C12, by material and method

beta-GaS (P63/mmc)
- experiment: 35.7 GPa (single crystal)
- calculated, BEEF-vdW: 23.2 GPa
- calculated, PBE+D3: 28.3 GPa
- calculated, r2SCAN: 29.4 GPa
- calculated, PBE0: 25.7 GPa
- calculated, revPBE+D3: 29.7 GPa
- calculated, PBEsol: 27.4 GPa
- calculated, r²SCAN+D4: 32.1 GPa
- calculated, LDA: 32.5 GPa

hexagonal ReB2
- experiment: 192 GPa (hexagonal ReB2 type, 295 K, resonant ultrasound spectroscopy)
- calculated, HSEsol: 182 GPa
- calculated, PBE: 158 GPa
- calculated, revPBE+D3: 171 GPa
- calculated, PBEsol: 171 GPa
- calculated, r2SCAN: 159 GPa
- calculated, LDA: 177 GPa
- calculated, PBE0: 184 GPa
- calculated, HSE06: 174 GPa

ZrO2 (Fm-3m)
- experiment: 110 GPa (cubic, single crystal)
- calculated, PBE: 92.82 GPa
- calculated, LDA: 112.9 GPa
- calculated, vdW-DF-cx+U: 105.3 GPa

HoNi2B2C (I4/mmm)
- experiment: 165.3 GPa (77 K, ultrasonic phase method)
- calculated, r2SCAN: 155 GPa

spinel NiCr2O4 (Fd-3m)
- experiment: 140 GPa (spinel)
- calculated, PBE: 168 GPa
- calculated, AM05: 172 GPa
- calculated, LAK: 156 GPa
- calculated, optB88-vdW: 178 GPa
- calculated, PBE0: 169 GPa
- calculated, HSE06: 168 GPa
- calculated, PBEsol: 183 GPa
- calculated, LDA: 195 GPa

Eu3Fe5O12 (Ia-3d)
- experiment: 107 GPa (garnet, single crystal, 300 K)
- calculated, PBE0: 107 GPa
- calculated, revPBE+D3: 91.6 GPa
- calculated, HSE06: 106 GPa
- calculated, PBEsol: 103 GPa
- calculated, r2SCAN: 102 GPa
- calculated, r²SCAN0: 114 GPa
- calculated, PBE: 91.6 GPa
- calculated, r²SCAN+rVV10: 106 GPa

LiI (Fm-3m)
- experiment: 14 GPa (single crystal, 298 K)
- calculated, HSE06: 13.1 GPa
- calculated, rev-vdW-DF2: 12.8 GPa
- calculated, MACE-MPA-0 (machine-learned potential): 13.78 GPa
- calculated, PBE0: 13.3 GPa
- calculated, PBEsol: 12.69 GPa
- calculated, RPBE: 12.5 GPa
- calculated, r²SCAN+rVV10: 13.6 GPa
- calculated, LDA: 14.22 GPa

cubic perovskite CsCaF3
- experiment: 25.3 GPa
- calculated, PET-OMAD-S (machine-learned potential): 25.88 GPa
- calculated, PBE+U: 24.57 GPa
- calculated, r2SCAN: 26.94 GPa
- calculated, PBEsol: 26.45 GPa
- calculated, SevenNet-l3i5 (machine-learned potential): 22.33 GPa
- calculated, PBE: 24.56 GPa
- calculated, PW91: 25.98 GPa
- calculated, LDA: 31.58 GPa

spinel FeCr2O4
- experiment: 143.7 GPa (chromite, single crystal, 298 K)
- experiment: 144 GPa (chromite, spinel, single crystal, 298 K)
- calculated, PBEsol: 163 GPa
- calculated, LDA: 178 GPa
- calculated, PBE0: 167 GPa
- calculated, r2SCAN: 164 GPa
- calculated, PBE: 148 GPa
- calculated, r²SCAN0: 177 GPa
- calculated, rev-vdW-DF2: 155 GPa
- calculated, HSE06: 166 GPa

tetragonal BaTiO3 (P4mm)
- experiment: 179 GPa
- experiment: 128 GPa (tetragonal, 298 K)
- experiment: 107 GPa (Brillouin scattering)
- experiment: 108 GPa (tetragonal, single crystal, 296 K)
- calculated, HSE06+D3: 113 GPa

B2 TmZn
- experiment: 55.23 GPa (300 K)
- calculated, PBE: 50.7 GPa
- calculated, PBEsol: 57.6 GPa
- calculated, PBE0: 50.2 GPa
- calculated, HSE06: 49.3 GPa
- calculated, LDA: 64.6 GPa
- calculated, OFR2: 58.3 GPa
- calculated, HSEsol: 54.4 GPa
- calculated, r²SCANh: 54.1 GPa

chalcopyrite AgGaSe2 (I-42d)
- experiment: 51.6 GPa (inelastic neutron scattering)
- calculated, r2SCAN: 49.95 GPa
- calculated, PBEsol: 53.87 GPa
- calculated, r²SCANh: 50.1 GPa
- calculated, LDA: 59.88 GPa
- calculated, HSE06: 45.9 GPa
- calculated, PBE0: 46.6 GPa
- calculated, PBE: 43.1 GPa
- calculated, AM05: 49.3 GPa

diamond cubic Si (Fd-3m)
- experiment: 63.9 GPa (cubic, single crystal, 298 K)
- experiment: 64 GPa (single crystal, 300 K)
- experiment: 65.23 GPa (single crystal, 298 K)
- calculated, MEAM (force field): 67.06 GPa
- calculated, BLYP: 44.9 GPa
- calculated, r2SCAN: 61.63 GPa
- calculated, PBE: 56.74 GPa
- calculated, PBEsol: 62.39 GPa
- calculated, LDA: 63.14 GPa
- calculated, SCC-DFTB (tight binding): 67.38 GPa
- calculated, HSE06: 62.4 GPa

CaMoO4 (I41/a)
- experiment: 64.8 GPa (single crystal, 293 K)
- calculated, LDA: 80.99 GPa
- calculated, PET-OMat-S+D3(BJ) (machine-learned potential): 65.1 GPa

perovskite KTaO3
- experiment: 103 GPa (cubic, single crystal, 298 K)
- calculated, HSE06: 85.14 GPa
- calculated, LDA: 82.11 GPa
- calculated, PBE0: 85.4 GPa
- calculated, revPBE+D3: 71.1 GPa
- calculated, PBE: 72.05 GPa
- calculated, r²SCANh: 85.9 GPa
- calculated, RPBE: 71.3 GPa
- calculated, PBEsol: 77.7 GPa

rock-salt RbI
- experiment: 3.6 GPa
- experiment: 3.58 GPa (single crystal, 240 K)
- calculated, BEEF-vdW: 2.8 GPa
- calculated, r2SCAN: 2.74 GPa
- calculated, PBE: 3.2 GPa
- calculated, HSE06: 3.2 GPa
- calculated, PBEsol: 2.92 GPa
- calculated, rVV10: 2.6 GPa
- calculated, PBE0: 3.1 GPa
- calculated, revPBE+D3: 1.4 GPa